Calculated properties

Calculations on Cu2CdSnS4 in Pmm2 with HSE06 (remark: doubtful: it includes the strain energy of another functional's geometry) yield a formation enthalpy of -0.46 eV per atom.
Calculations on zinc-blende HgSe with revPBE yield a c33 of 47.5 GPa, a c44 of 20.9 GPa and a c66 of 20.9 GPa. As measured, HgSe (F-43m) has a C44 of 23.07 GPa (0 K, 10 MHz ultrasonic pulse-echo).
With DD-RSH-CAM, we obtain for CdHgSiSe4 in I-4, tetragonal a calculated band-gap energy of 2.24 eV.
With r2SCAN, we obtain for BiPTe in Pnma, orthorhombic an average DOS within approximately ±0.4 eV of the Fermi level of 0.165 states/eV per atom, a Voigt–Reuss–Hill shear modulus of 17.95 GPa, a polycrystalline Young's modulus (Hill) of 42.40 GPa, a νH of 0.181, a longitudinal sound velocity vl (polycrystalline) of 2.601 km/s and a transverse elastic wave velocity in the polycrystal of 1.623 km/s.
Calculations on ZrTiCo2Sb2 in Pm, monoclinic with r2SCAN yield an energy above the hull (EAH) of 14 meV atom⁻¹, an E_coh per atom of 4.85 eV per atom, a density of 7.83 g/cm³ and a formation energy E_f calculated with spin–orbit coupling (SOC) of -0.695 eV per atom.
With vdW-DF-cx, we obtain for B2 CoAl in Pm-3m, cubic a lattice parameter a of 2.830 Å. Experiment gives it a = 2.88 Å (β, B2, CsCl type, phase in Co-Al-W alloys).
With r2SCAN, we obtain for Dy2MgGe2 in P4/mbm, tetragonal a Ge–Ge nearest-neighbor distance of 2.51 Å, a NN Mg–Ge separation of 2.87 Å and a NN Dy–Ge separation of 2.94 Å.
Calculations on LaPd2Ge2 in P4/nmm, tetragonal with r2SCAN yield an interband ε2 at 3 eV of 6.6 and an interband ε2 at 5 eV of 7.8.
With r2SCAN, we obtain for LaRhZn3 in P21/m an average Bader volume per La atom of 21.1 Å^3, an average Bader volume per Rh atom of 21.3 Å^3 and an average Bader volume per Zn atom of 16.2 Å^3.
Calculations on Pd2Cu3Au in P4/mmm with r2SCAN yield a formation enthalpy of -0.12 eV per atom.
Calculations on C12H12Sb2S2 in P-1, triclinic (P = 3 GPa) with rVV10 yield a cell volume per atom of 10.8 Å3/atom.
Calculations on S_N in Hf3N4 in C2/m, monoclinic (4i Wyckoff site with reduced coordinates (0.15, 0, 0.34)) with HSE06 (remark: further charges may be stable) yield an ε(+1/0) − Ev of 1.89 eV and an Ec − ε(+1/0) of 0.00 eV.
With r²SCAN with HSE06 band edges, we obtain for V_Ca in Ca3MgO4 in Cmmm, orthorhombic (site at 0 0 0, multiplicity 2, Wyckoff letter a) (remark: further charges may be stable) a ZPL of the conduction-band-to-defect transition (initial charge state -1) of 4.45 eV, a lattice relaxation energy for electron capture by the -1 charge state of 1.26 eV, a mean phonon energy ħω for electron capture at q = -1 of 52 meV, a lower-bound estimate of the Huang–Rhys parameter S for electron trapping in charge state -1 of 24.2, a configuration-coordinate crossing-point barrier for electron capture by the -1 charge state of 2.01 eV and a peak emission energy Eem for electron capture at charge -1 (if radiative) of 3.19 eV.
Calculations on breathing pyrochlore CuInCr4S8 with r2SCAN yield a mean energy of the filled chromium 3d states measured from the valence band edge of -2.31 eV, a S 3p PDOS per atom integrated over occupied states of 4.7 and a mean energy of the filled sulfur 3p states measured from the valence band edge of -3.35 eV.
Calculations on Ba2MgAu3In4 in P-4m2, tetragonal with r2SCAN yield a cell volume per atom of 26.8 Å3/atom.
Calculations on Al on Mg's site in MgMoTeO6 in P21212 (in the growth that favours it most) with r²SCAN+rVV10 with HSE06 band edges (remark: further charges may be stable) yield a ΔEf(q = +1) with the Fermi energy at the VBM of -1.84 eV and a ΔEf(q = 0) with the Fermi energy at the VBM of 1.33 eV.